Computed values

1. LaF3 in #176: PET-MAD, harmonic, at constant volume, on a structure that the potential relaxed and DFT didn't harmonic vibrational heat capacity at T = 298 K using a machine-learning force field (MLFF) 89.2 J/(mol K) [measured: LaF3 (hexagonal, P-3c1): heat capacity = 99.6 J/(mol K)]
2. TlLuO2 in #166: r2SCAN+rVV10, harmonic ratio of upper to lower edge energy of the lowest-energy phonon gap with the r2SCAN meta-GGA (taken as 1 if gapless) 1, zero-point vibrational energy (ZPVE) from the r2SCAN meta-GGA 44.6 meV/atom, r2SCAN vibrational entropy at 298 K 126.8 J/(mol K)
3. CrF3 in #167: harmonic phonons (r2SCAN+U, with PBE+U's Born charges) average phonon frequency (r2SCAN+U) 337 cm-1, maximum phonon frequency (r2SCAN+U) 711 cm-1, zero-point vibrational energy (ZPVE) calculated with r2SCAN+U 62.7 meV/atom, vibrational heat capacity Cv at 298 K from r2SCAN+U harmonic phonons 78.8 J/(mol K) [measured: heat capacity = 78.7 J/(mol K) (298 K)]
4. YAgS2 in #160, element: Ag: PBEsol, harmonic ratio of upper to lower edge frequency of the lowest phonon band gap (PBEsol, 1 if no gap) 1.1, phonon zero-point energy (ZPE) with the PBEsol functional 31.0 meV/atom, S_vib (298 K, PBEsol) 151.2 J/(mol K), vibrational heat capacity at 298 K from PBEsol harmonic phonon calculations 93.2 J/(mol K), average Ag vibrational frequency (PBEsol) 61 cm-1
5. A-type Y2O3 in #164: PET-OMAD-S (machine-learned potential) lowest Γ-point phonon frequency excluding acoustic modes (imaginary reported as negative) 138.7 cm-1, isotropically averaged linear thermal expansion coefficient (TEC) at 300 K 12.01 10⁻⁶/K, linear thermal expansion coefficient perpendicular to the c axis at 300 K 8.280 10⁻⁶/K, CTE ∥ c at 300 K 19.45 10⁻⁶/K, Grüneisen γ(300 K) 2.014, Cp at 300 K 103.50 J/(mol K) [measured: Y2O3 (Ia-3): linear thermal expansion coefficient = 8.1 10⁻⁶/K (polycrystal, 298 to 1273 K, interferometric dilatometry), heat capacity = 102 J/(mol K) (298 K); Y2O3 (bcc, Ia-3): Grüneisen parameter = 1.09 (high-temperature value, thermal expansion); Y2O3 (cubic, Ia-3): linear thermal expansion coefficient = 7.1 10⁻⁶/K (ceramic, mean, up to 1000 C, in argon, quartz dilatometer), linear thermal expansion coefficient = 7.7 10⁻⁶/K]
6. HgCdP4N8 in P-4: PET-OMAD, quasi-harmonic to first order, at constant pressure (on a structure that the potential relaxed and DFT didn't) heat capacity at constant pressure at 300 K by a learned potential 216 J/(mol K)
7. alpha-Al: PBEsol isotropically averaged linear thermal expansion coefficient (TEC) at 300 K 19.02 10⁻⁶/K, Grüneisen γ(300 K) 2.021, Cp at 300 K 23.80 J/(mol K), entropy at 298.15 K 26.62 J/(mol K) [measured: linear thermal expansion coefficient = 23.1 10⁻⁶/K (293 K), Grüneisen parameter = 2.2, heat capacity = 24.3 J/(mol K) (fcc, 298 K), standard entropy = 28.3 J/(mol K) (298.15 K)]
8. Re6BeB2 in Pbcn: r2SCAN, harmonic ratio of upper to lower edge energy of the lowest-energy phonon gap with the r2SCAN meta-GGA (taken as 1 if gapless) 1.41, zero-point vibrational energy (ZPVE) from the r2SCAN meta-GGA 50.7 meV/atom, r2SCAN vibrational entropy at 298 K 230.4 J/(mol K)
9. hcp Ag: PBEsol entropy at 298.15 K 41.61 J/(mol K) [measured: Ag (cubic, Fm-3m): standard entropy = 43 J/(mol K) (298 K)]
10. V3BN in Cmcm: a learned potential, quasi-harmonic to first order, at constant pressure, on a structure that the potential relaxed and DFT didn't heat capacity at constant pressure at 300 K by a learned potential 91.5 J/(mol K)
11. rock-salt YAs in Fm-3m: PBEsol isotropically averaged linear thermal expansion coefficient (TEC) at 300 K 10.09 10⁻⁶/K, Grüneisen γ(300 K) 1.514, Cp at 300 K 48.32 J/(mol K), entropy at 298.15 K 67.30 J/(mol K)
12. NpOSe in #129: PET-OMat, harmonic, on a structure that the potential relaxed and DFT didn't upper edge divided by lower edge of the lowest-frequency gap in the phonon spectrum computed with a machine-learning force field (1 without a gap) 1.36, zero-point vibrational energy (ZPVE) from a machine-learning interatomic potential 35.1 meV/atom, MLIP vibrational entropy S_vib at 298 K 100.2 J/(mol K)
13. BeSO4 in #82: PET-OMAD-S (machine-learned potential) lowest Γ-point phonon frequency excluding acoustic modes (imaginary reported as negative) 177.4 cm-1, isotropically averaged linear thermal expansion coefficient (TEC) at 300 K 7.165 10⁻⁶/K, linear thermal expansion coefficient perpendicular to the c axis at 300 K 13.43 10⁻⁶/K, CTE ∥ c at 300 K -5.358 10⁻⁶/K, Grüneisen γ(300 K) 0.318, Cp at 300 K 86.40 J/(mol K) [measured: heat capacity = 85.68 J/(mol K) (298.15 K, evaluated compilation)]
14. Sc3BSn in #221: PBEsol lowest Γ-point phonon frequency excluding acoustic modes (imaginary reported as negative) 127.0 cm-1, isotropically averaged linear thermal expansion coefficient (TEC) at 300 K 8.870 10⁻⁶/K, Grüneisen γ(300 K) 1.287, Cp at 300 K 109.25 J/(mol K), entropy at 298.15 K 137.40 J/(mol K)
15. LaRhGe3 in I4mm: PBEsol, quasi-harmonic to first order, at constant pressure, with the electrons' part, if any heat capacity at constant pressure at 300 K by PBEsol 121.5 J/(mol K)
16. Ba2AlTaO6 in #225: PBEsol lowest Γ-point phonon frequency excluding acoustic modes (imaginary reported as negative) 135.2 cm-1, isotropically averaged linear thermal expansion coefficient (TEC) at 300 K 8.280 10⁻⁶/K, Grüneisen γ(300 K) 1.673, Cp at 300 K 199.9 J/(mol K), entropy at 298.15 K 201.8 J/(mol K)
17. cubic ZnSe: r2SCAN+rVV10, quasi-harmonic to first order, at constant pressure, with the electrons' part, if any Cp(300 K) from r2SCAN 47.6 J/(mol K) [measured: heat capacity = 49 J/(mol K) (sphalerite)]
18. SrSnP in #129: r2SCAN with the coupling to phonons linear specific heat coefficient at the r2SCAN level 3.24 mJ/(mol K²) [measured: Sommerfeld coefficient = 2.769 mJ/(mol K²) (by heat capacity, on a single crystal)]
19. ZrCo2Si2 in Fmmm: PBEsol isotropically averaged linear thermal expansion coefficient (TEC) at 300 K 7.346 10⁻⁶/K, Grüneisen γ(300 K) 1.625, Cp at 300 K 108.65 J/(mol K), entropy at 298.15 K 111.80 J/(mol K)
20. PtGeSe in #29, element: Ge: r2SCAN+rVV10, harmonic, at constant volume constant-volume heat capacity at 298 K (r2SCAN, harmonic approximation) 69.9 J/(mol K)
21. K2PdC2 in #164: PET-OMAD-S (machine-learned potential) lowest Γ-point phonon frequency excluding acoustic modes (imaginary reported as negative) 48.80 cm-1, isotropically averaged linear thermal expansion coefficient (TEC) at 300 K 21.75 10⁻⁶/K, linear thermal expansion coefficient perpendicular to the c axis at 300 K 37.13 10⁻⁶/K, CTE ∥ c at 300 K -9.000 10⁻⁶/K, Grüneisen γ(300 K) 1.147, Cp at 300 K 107.70 J/(mol K)
22. ReAlSi in #107: r2SCAN, quasi-harmonic to first order, at constant pressure, with the electrons' part, if any Cp(300 K) from r2SCAN 64.2 J/(mol K)
23. Sc2MgAl in #225: PBEsol, harmonic ratio of upper to lower edge frequency of the lowest phonon band gap (PBEsol, 1 if no gap) 1.05, phonon zero-point energy (ZPE) with the PBEsol functional 38.0 meV/atom, S_vib (298 K, PBEsol) 113.2 J/(mol K), vibrational heat capacity at 298 K from PBEsol harmonic phonon calculations 91.2 J/(mol K)
24. Os2SiB2 in #139: PBEsol, harmonic, at constant volume vibrational heat capacity at 298 K from PBEsol harmonic phonon calculations 94.0 J/(mol K)
25. CsK3H4 in #221: LDA (remark: doubtful) isotropically averaged linear thermal expansion coefficient (TEC) at 300 K 30.16 10⁻⁶/K, Grüneisen γ(300 K) 1.026, Cp at 300 K 158.48 J/(mol K), entropy at 298.15 K 229.28 J/(mol K)
26. NiOsAl2 in #123: PET-OMAD-S (machine-learned potential) isotropically averaged linear thermal expansion coefficient (TEC) at 300 K 8.732 10⁻⁶/K, Grüneisen γ(300 K) 1.777, Cp at 300 K 89.52 J/(mol K), entropy at 298.15 K 100.88 J/(mol K)
27. Al8C3N4 in #166: PBEsol, quasi-harmonic to first order, at constant pressure, with the electrons' part, if any heat capacity at constant pressure at 300 K by PBEsol 255 J/(mol K)
28. Zr3Nb2Al3B in #193: a learned potential, quasi-harmonic to first order, at constant pressure, on a structure that the potential relaxed and DFT didn't heat capacity at constant pressure at 300 K by a learned potential 200.7 J/(mol K)
29. BeCdZnTe3 in P3m1: PET-OMAD-S (machine-learned potential) lowest Γ-point phonon frequency excluding acoustic modes (imaginary reported as negative) 31.20 cm-1, isotropically averaged linear thermal expansion coefficient (TEC) at 300 K 6.678 10⁻⁶/K, linear thermal expansion coefficient perpendicular to the c axis at 300 K -0.202 10⁻⁶/K, CTE ∥ c at 300 K 20.44 10⁻⁶/K, Grüneisen γ(300 K) 0.678, Cp at 300 K 140.40 J/(mol K)
30. Al4AsP3 in #215: PBEsol isotropically averaged linear thermal expansion coefficient (TEC) at 300 K 3.141 10⁻⁶/K, Grüneisen γ(300 K) 0.473, Cp at 300 K 168.40 J/(mol K), entropy at 298.15 K 182.56 J/(mol K), birefringence Δn (ne − no) 0.000
31. CdMgSSe in #156: PET-OMAD-S (machine-learned potential) lowest Γ-point phonon frequency excluding acoustic modes (imaginary reported as negative) 42.49 cm-1, isotropically averaged linear thermal expansion coefficient (TEC) at 300 K 3.898 10⁻⁶/K, linear thermal expansion coefficient perpendicular to the c axis at 300 K 0.691 10⁻⁶/K, CTE ∥ c at 300 K 10.31 10⁻⁶/K, Grüneisen γ(300 K) 0.410, Cp at 300 K 92.56 J/(mol K)
32. BaMg2As2 in I4/mmm, element: Ba: PET-MAD, harmonic (on a structure that the potential relaxed and DFT didn't) upper edge divided by lower edge of the lowest-frequency gap in the phonon spectrum computed with a machine-learning force field (1 without a gap) 1.16, zero-point vibrational energy (ZPVE) from a machine-learning interatomic potential 31.1 meV/atom, MLIP vibrational entropy S_vib at 298 K 179.5 J/(mol K), harmonic vibrational heat capacity at T = 298 K using a machine-learning force field (MLFF) 116.5 J/(mol K), MLIP-predicted mean barium phonon frequency 60 cm-1, rms displacement of Ba along one axis at 298 K from a machine-learned potential 0.142 angstrom